Computed values

formula, space group, observed, theory, remark, result
"Pnma CaTiO3(010) on R-3m KPrO2(10-14), fit 2", -, -, r2SCAN+rVV10 with HSE06 band edges, 4f levels left out, valence offset (film less substrate) 0.168 eV; conduction offset (film less substrate) -0.930 eV
BiCuP2Se6, R-3, "BiCuP2Se6 (P-31c): band gap 1.2 eV (powder, 295 K, diffuse reflectance)", DFT-HSE06, -, calculated least direct gap 2.01 eV; calculated band gap with spin-orbit coupling 1.44 eV; calculated least direct gap with spin-orbit coupling 1.63 eV